DFT results

compound	symmetry	system	functional	remark	highest Γ-point phonon frequency [cm⁻¹]	observed
rock-salt calcium monoselenide	Fm-3m, no. 225	at p = 4 GPa	PBE	without LO-TO splitting	200	CaSe (Fm-3m) at ambient pressure: highest zone-centre phonon = 168 cm⁻¹ (single crystal, infrared reflection)
LiIrGa₂	Fm-3m, no. 225	-	PBEsol	without LO-TO splitting	383	-
AlB2-type vanadium diboride	P6/mmm, no. 191	-	PBE	without LO-TO splitting	920	-
LiBGeO₄	I-4, no. 82	at p = 3 GPa	PBEsol	without LO-TO splitting	943	-